Simulation summary

We ran r2SCAN on Ba2PdPt4Ga3 (space group P-4m2) and found that its mean Bader basin volume (Ba) is 23.5 Å³, its mean Bader basin volume (Pd) is 19.4 Å³, its mean Bader basin volume (Pt) is 24.6 Å³ and its mean Bader basin volume (Ga) is 14.7 Å³.
We ran r2SCAN on Zr4In2BN (space group P-3m1, no. 164) and found that its unscreened plasma energy of free electrons is 3.33 eV, its least unscreened plasma energy over polarisations is 2.03 eV, its lowest plasmon is 7.23 eV, its sunlight absorbed by an opaque piece is 46 %, its daylight through a 10 nm film is 26 % and its width of hyperbolic range is 0.00 eV.
When LaCu3Ge (space group Cm, no. 8) is calculated with PBEsol, the formation energy is -0.33 eV/atom.
We ran r2SCAN on Li4Cu3CrO8 (space group R-3m, no. 166) and found that its magnetic moment is 0.00 μB/atom.
When Cs2LuYSi2S8 (space group C2, no. 5) is calculated with an estimate of Ce³⁺'s light (PBEsol ΔSCF and a learned potential's force constants, scaled to measurement), the estimated energy of Ce³⁺'s 5d-4f emission is 2.57 eV.
We ran r2SCAN+rVV10 on InTa4Te6Se2 (space group Imm2, no. 44) and found that its field gradient Vzz (In) is -3.98 ×10²¹ V/m², its field gradient's asymmetry (In) is 0.47, its quadrupole coupling size (In) is 74.4 MHz, its highest NQR line (In) is 12.2 MHz, its field gradient Vzz (Se) is -2.44 ×10²¹ V/m² and its field gradient's asymmetry (Se) is 0.16.
When monoclinic LaTaO4(001) on zircon-type ZrSiO4(110) is calculated with r2SCAN+rVV10 with HSE06 band edges, the valence offset (film less substrate) is 1.01 eV and the conduction offset (film less substrate) is -0.477 eV.
When orthorhombic NiSi(001) on top of monoclinic CaGa4O7(110) is calculated with r2SCAN+rVV10, the shortest distance across is 1.68 Å and the interface dipole is 0.725 eV.
When Ag2SnSbSe4 (space group P2/m) (-3.6% biaxial strain in the (001) plane) is calculated with r2SCAN, the volume is 22.6 Å³/atom.
We ran r2SCAN on MnRu4Al5 (space group P4/mmm, no. 123) and found that its formation energy is -0.66 eV/atom.
When LiNi3O4 (space group C2/m, no. 12) is calculated with r2SCAN+U, the formation energy is -1.37 eV/atom.
We ran r2SCAN+U shifted to the HSE06 gap on Mn3NpO6F2 (space group C2/m, no. 12) and found that its refractive index at 589 nm (nearly perpendicular to the ab plane) is 2.23, its refractive index at 589 nm (at 7° from a) is 2.59 and its refractive index at 589 nm (along b) is 2.76.
When BiSiAsO5 (space group P2_1, no. 4) is calculated with r2SCAN, the shear modulus is 15 GPa and the Young's modulus is 37 GPa.
When CaInF5 (space group C2/c) is calculated with HSE06, the calculated band gap is 7.37 eV.
When DyMnSn2 (space group Pbam, no. 55) is calculated with r2SCAN, the volume is 23.0 Å³/atom.
We ran r2SCAN on ScCu4Zn2Al (space group R-3m) and found that its formation energy is -0.18 eV/atom.